DFT results

| Compound | Symmetry | Method | Remark | Result | measured |
|---|---|---|---|---|---|
| RbBSe3 | P21/c | r2SCAN | - | κ_lat along the a axis at 300 K from the phonon Boltzmann equation in r2SCAN 0.35 W/(m·K); κph(300 K) parallel to b from the Peierls–Boltzmann equation at the r²SCAN level 0.33 W/(m·K); lattice thermal conductivity κL in the c direction at 300 K from the phonon BTE with the r2SCAN functional 0.86 W/(m·K); Λ at κ_cum/κL = 0.5 (r2SCAN phonon BTE, 300 K) 7.9 nm; r2SCAN-BTE orientationally averaged lattice thermal conductivity at 300 K in the isotopically pure limit 0.52 W/(m·K); four-phonon scattering fraction for heat-carrying modes at 300 K from the Boltzmann transport equation with r2SCAN 14.0 % | - |
| CuCdGaS3 | Cm | r2SCAN | - | κ_lat along the a axis at 300 K from the phonon Boltzmann equation in r2SCAN 5.70 W/(m·K); κph(300 K) parallel to b from the Peierls–Boltzmann equation at the r²SCAN level 7.25 W/(m·K); lattice thermal conductivity κL in the c direction at 300 K from the phonon BTE with the r2SCAN functional 5.45 W/(m·K); Λ at κ_cum/κL = 0.5 (r2SCAN phonon BTE, 300 K) 121.7 nm; r2SCAN-BTE orientationally averaged lattice thermal conductivity at 300 K in the isotopically pure limit 6.33 W/(m·K); four-phonon scattering fraction for heat-carrying modes at 300 K from the Boltzmann transport equation with r2SCAN 18.5 % | - |
| 4H-SnS2 | - | r2SCAN+rVV10 | - | κ_lat along the a axis at 300 K from the phonon Boltzmann equation in r2SCAN 15.90 W/(m·K); κph(300 K) parallel to b from the Peierls–Boltzmann equation at the r²SCAN level 15.90 W/(m·K); lattice thermal conductivity κL in the c direction at 300 K from the phonon BTE with the r2SCAN functional 1.85 W/(m·K); Λ at κ_cum/κL = 0.5 (r2SCAN phonon BTE, 300 K) 60.6 nm; r2SCAN-BTE orientationally averaged lattice thermal conductivity at 300 K in the isotopically pure limit 11.44 W/(m·K); four-phonon scattering fraction for heat-carrying modes at 300 K from the Boltzmann transport equation with r2SCAN 4.4 % | SnS2 (P-3m1): thermal conductivity = 3.45 W/(m K) (nanostructure, 16 nm, in the basal plane, 295 K, microfabricated thermoelectric measurement platform) |
| ZnGeTeO6 | P312 | r2SCAN | - | κ_lat along the a axis at 300 K from the phonon Boltzmann equation in r2SCAN 8.93 W/(m·K); κph(300 K) parallel to b from the Peierls–Boltzmann equation at the r²SCAN level 8.93 W/(m·K); lattice thermal conductivity κL in the c direction at 300 K from the phonon BTE with the r2SCAN functional 5.52 W/(m·K); Λ at κ_cum/κL = 0.5 (r2SCAN phonon BTE, 300 K) 27.5 nm; r2SCAN-BTE orientationally averaged lattice thermal conductivity at 300 K in the isotopically pure limit 7.93 W/(m·K); four-phonon scattering fraction for heat-carrying modes at 300 K from the Boltzmann transport equation with r2SCAN 12.8 % | - |
| Hf2Ti3GeO12 | Cmm2 | r2SCAN | - | κ_lat along the a axis at 300 K from the phonon Boltzmann equation in r2SCAN 3.15 W/(m·K); κph(300 K) parallel to b from the Peierls–Boltzmann equation at the r²SCAN level 3.81 W/(m·K); lattice thermal conductivity κL in the c direction at 300 K from the phonon BTE with the r2SCAN functional 3.07 W/(m·K); Λ at κ_cum/κL = 0.5 (r2SCAN phonon BTE, 300 K) 7.4 nm; r2SCAN-BTE orientationally averaged lattice thermal conductivity at 300 K in the isotopically pure limit 3.35 W/(m·K); four-phonon scattering fraction for heat-carrying modes at 300 K from the Boltzmann transport equation with r2SCAN 18.0 % | - |
| Hf2ZrN4 | Cmcm | r2SCAN | - | κ_lat along the a axis at 300 K from the phonon Boltzmann equation in r2SCAN 19.88 W/(m·K); κph(300 K) parallel to b from the Peierls–Boltzmann equation at the r²SCAN level 9.94 W/(m·K); lattice thermal conductivity κL in the c direction at 300 K from the phonon BTE with the r2SCAN functional 8.42 W/(m·K); Λ at κ_cum/κL = 0.5 (r2SCAN phonon BTE, 300 K) 18.7 nm; r2SCAN-BTE orientationally averaged lattice thermal conductivity at 300 K in the isotopically pure limit 12.90 W/(m·K); four-phonon scattering fraction for heat-carrying modes at 300 K from the Boltzmann transport equation with r2SCAN 10.2 % | - |
| La4Pt2I3 | P-3m1 | r2SCAN+rVV10 | without scattering by electrons; metallic, and in good metals electrons carry most of the heat; the lattice part leaves out scattering by electrons, so may be too high | κ_lat along the a axis at 300 K from the phonon Boltzmann equation in r2SCAN 2.09 W/(m·K); κph(300 K) parallel to b from the Peierls–Boltzmann equation at the r²SCAN level 2.09 W/(m·K); lattice thermal conductivity κL in the c direction at 300 K from the phonon BTE with the r2SCAN functional 0.35 W/(m·K); r2SCAN-BTE orientationally averaged lattice thermal conductivity at 300 K in the isotopically pure limit 1.51 W/(m·K); lattice contribution to the thermal conductivity at 300 K, maximized over direction (Boltzmann equation, r2SCAN functional) 2.09 W/(m·K) | - |
| GaAlN2 | P3m1 | r2SCAN | - | κ_lat along the a axis at 300 K from the phonon Boltzmann equation in r2SCAN 212.93 W/(m·K); κph(300 K) parallel to b from the Peierls–Boltzmann equation at the r²SCAN level 212.93 W/(m·K); lattice thermal conductivity κL in the c direction at 300 K from the phonon BTE with the r2SCAN functional 132.81 W/(m·K); Λ at κ_cum/κL = 0.5 (r2SCAN phonon BTE, 300 K) 527.8 nm; r2SCAN-BTE orientationally averaged lattice thermal conductivity at 300 K in the isotopically pure limit 199.67 W/(m·K); four-phonon scattering fraction for heat-carrying modes at 300 K from the Boltzmann transport equation with r2SCAN 3.0 % | - |
| Ag2Ga2SeS3 | C2 | r2SCAN | - | κ_lat along the a axis at 300 K from the phonon Boltzmann equation in r2SCAN 0.71 W/(m·K); κph(300 K) parallel to b from the Peierls–Boltzmann equation at the r²SCAN level 0.80 W/(m·K); lattice thermal conductivity κL in the c direction at 300 K from the phonon BTE with the r2SCAN functional 0.85 W/(m·K); Λ at κ_cum/κL = 0.5 (r2SCAN phonon BTE, 300 K) 7.4 nm; r2SCAN-BTE orientationally averaged lattice thermal conductivity at 300 K in the isotopically pure limit 0.79 W/(m·K); four-phonon scattering fraction for heat-carrying modes at 300 K from the Boltzmann transport equation with r2SCAN 29.0 % | - |
| Y3PtO | Cmcm | r2SCAN | without scattering by electrons; metallic, and in good metals electrons carry most of the heat; the lattice part leaves out scattering by electrons, so may be too high | κ_lat along the a axis at 300 K from the phonon Boltzmann equation in r2SCAN 1.69 W/(m·K); κph(300 K) parallel to b from the Peierls–Boltzmann equation at the r²SCAN level 0.96 W/(m·K); lattice thermal conductivity κL in the c direction at 300 K from the phonon BTE with the r2SCAN functional 1.49 W/(m·K); r2SCAN-BTE orientationally averaged lattice thermal conductivity at 300 K in the isotopically pure limit 1.38 W/(m·K); lattice contribution to the thermal conductivity at 300 K, maximized over direction (Boltzmann equation, r2SCAN functional) 1.69 W/(m·K) | - |
| TiGe2O6 | C2/c | r2SCAN | - | κ_lat along the a axis at 300 K from the phonon Boltzmann equation in r2SCAN 2.65 W/(m·K); κph(300 K) parallel to b from the Peierls–Boltzmann equation at the r²SCAN level 2.68 W/(m·K); lattice thermal conductivity κL in the c direction at 300 K from the phonon BTE with the r2SCAN functional 4.85 W/(m·K); Λ at κ_cum/κL = 0.5 (r2SCAN phonon BTE, 300 K) 6.8 nm; r2SCAN-BTE orientationally averaged lattice thermal conductivity at 300 K in the isotopically pure limit 3.37 W/(m·K); four-phonon scattering fraction for heat-carrying modes at 300 K from the Boltzmann transport equation with r2SCAN 28.6 % | - |
| Ba2YTaO6 | I4/m | r2SCAN | - | κ_lat along the a axis at 300 K from the phonon Boltzmann equation in r2SCAN 2.10 W/(m·K); κph(300 K) parallel to b from the Peierls–Boltzmann equation at the r²SCAN level 2.10 W/(m·K); lattice thermal conductivity κL in the c direction at 300 K from the phonon BTE with the r2SCAN functional 2.20 W/(m·K); Λ at κ_cum/κL = 0.5 (r2SCAN phonon BTE, 300 K) 1.9 nm; r2SCAN-BTE orientationally averaged lattice thermal conductivity at 300 K in the isotopically pure limit 2.13 W/(m·K); four-phonon scattering fraction for heat-carrying modes at 300 K from the Boltzmann transport equation with r2SCAN 22.0 % | - |
| AgZn2AlTe4 | I-42m | r2SCAN | - | κ_lat along the a axis at 300 K from the phonon Boltzmann equation in r2SCAN 4.66 W/(m·K); κph(300 K) parallel to b from the Peierls–Boltzmann equation at the r²SCAN level 4.66 W/(m·K); lattice thermal conductivity κL in the c direction at 300 K from the phonon BTE with the r2SCAN functional 4.17 W/(m·K); Λ at κ_cum/κL = 0.5 (r2SCAN phonon BTE, 300 K) 148.3 nm; r2SCAN-BTE orientationally averaged lattice thermal conductivity at 300 K in the isotopically pure limit 4.55 W/(m·K); four-phonon scattering fraction for heat-carrying modes at 300 K from the Boltzmann transport equation with r2SCAN 20.0 % | - |
| Cd3Te2Se | Cc | r2SCAN | - | κ_lat along the a axis at 300 K from the phonon Boltzmann equation in r2SCAN 4.23 W/(m·K); κph(300 K) parallel to b from the Peierls–Boltzmann equation at the r²SCAN level 3.78 W/(m·K); lattice thermal conductivity κL in the c direction at 300 K from the phonon BTE with the r2SCAN functional 4.25 W/(m·K); Λ at κ_cum/κL = 0.5 (r2SCAN phonon BTE, 300 K) 206.8 nm; r2SCAN-BTE orientationally averaged lattice thermal conductivity at 300 K in the isotopically pure limit 4.09 W/(m·K); four-phonon scattering fraction for heat-carrying modes at 300 K from the Boltzmann transport equation with r2SCAN 24.0 % | - |
| HfAs2S2 | R-3m | r2SCAN+rVV10 | without scattering by electrons | κ_lat along the a axis at 300 K from the phonon Boltzmann equation in r2SCAN 25.02 W/(m·K); κph(300 K) parallel to b from the Peierls–Boltzmann equation at the r²SCAN level 25.02 W/(m·K); lattice thermal conductivity κL in the c direction at 300 K from the phonon BTE with the r2SCAN functional 0.62 W/(m·K); r2SCAN-BTE orientationally averaged lattice thermal conductivity at 300 K in the isotopically pure limit 16.94 W/(m·K); κ_lat along the highest-conductivity axis (T = 300 K, r2SCAN+rVV10) 25.0 W/(m·K) | - |
| BaIn2F8 | C2/m | r2SCAN | - | κ_lat along the a axis at 300 K from the phonon Boltzmann equation in r2SCAN 3.06 W/(m·K); κph(300 K) parallel to b from the Peierls–Boltzmann equation at the r²SCAN level 2.36 W/(m·K); lattice thermal conductivity κL in the c direction at 300 K from the phonon BTE with the r2SCAN functional 3.47 W/(m·K); Λ at κ_cum/κL = 0.5 (r2SCAN phonon BTE, 300 K) 11.1 nm; r2SCAN-BTE orientationally averaged lattice thermal conductivity at 300 K in the isotopically pure limit 2.94 W/(m·K); four-phonon scattering fraction for heat-carrying modes at 300 K from the Boltzmann transport equation with r2SCAN 6.8 % | - |